First-principles data

## fcc argon (Fm-3m, cubic)
rMGGAC results
theoretical band gap: 10.35 eV
experimental value: optical gap 12.06 eV (n=1 exciton in vacuum-ultraviolet absorption)

## TlMn(CO₃)₂ (P-1, triclinic)
r²SCAN+U results
hole mass (at 20° from the normal to the ac plane): 3.8 m_e
hole mass (at 19° from the normal to the ab plane): 6.7 m_e
hole mass (at 18° from [1−1−1]): 19 m_e

## VMo₂AlC₂ (P6₃/mmc, hexagonal)
LAK results
density of states within about 0.4 eV of the Fermi level: 0.596 states/eV per atom

## Zr₆RuIn₂ (P-62m, hexagonal)
r2SCAN meta-GGA results
nearest neighbours (Zr–Ru): 2.66 Å
nearest neighbours (Zr–In): 3.05 Å

## BaZn₄O₅ (P1, triclinic), no spin
r2SCAN meta-GGA results
volume: 14.1 Å³/atom

## Pt₂MnAl (I4/mmm, tetragonal)
r2SCAN meta-GGA results
plasma frequency: 5.04 eV
rms Fermi velocity: 7.50 ×10⁵ m/s
resistivity times mean free path: 15.4 ×10⁻¹⁶ Ω m²
lowest plasma frequency: 2.61 eV
highest plasma frequency: 5.90 eV
resistivity times mean free path along best axis: 11.6 ×10⁻¹⁶ Ω m²

## LiRhGa₂ (Fm-3m, cubic)
r²SCAN+rVV10 results
density: 7.72 g/cm³
energy above competing phases: -6 meV/atom
cohesive energy: 3.95 eV/atom
states at Fermi level: 0.34 per eV per atom

## post-perovskite calcium iridate, dilute limit of Co doping
r2SCAN meta-GGA results
remark: it replaces Ir
heat of solution at saturation: 0.50 eV
change of volume: -6.0 Å³ per solute atom

## Ca₄Sb₂S (I-42d, tetragonal)
r²SCAN+rVV10 results
formation energy: -1.51 eV/atom

## TcSi (P2₁3, cubic)
revTPSS results
density: 7.91 g/cm³
states at Fermi level: 0.71 per eV per atom
experimental value: density 7.848 g/cm³ (X-ray)

## Ag₂HfAs₂O₆ (C2/m, monoclinic)
r2SCAN meta-GGA results
hole mass (at 18° from the normal to the bc plane): 0.67 m_e
hole mass (along b): 1.1 m_e
hole mass (at 18° from c): 2.1 m_e

## SrSiF (R-3m, rhombohedral)
DFT (PBEsol) results
lowest optical phonon at the zone centre (negative if imaginary): 91.57 cm⁻¹

## Cu₂HfAs₂ (P-3m1, trigonal), neutral Li at an interstitial site, 30-atom cell
r2SCAN meta-GGA results
density of states within about 0.4 eV of the Fermi level: 0.245 states/eV per atom

## EuMoO₄F (P2₁/c, monoclinic)
r²SCAN and HSE06 results
strongest infrared line: 714 cm-1
strongest infrared line's intensity: 1491 km/mol
total infrared intensity: 5745 km/mol
highest polar longitudinal frequency: 990 cm-1

## Zr3CuAu5 (I4mm), (001) surface
r2SCAN meta-GGA results
surface energy: 1.62 J/m2

## ZrTiAs (I4/mmm, tetragonal), at 15 GPa
r2SCAN meta-GGA results
lowest optical phonon at the zone centre (negative if imaginary): 130.6 cm⁻¹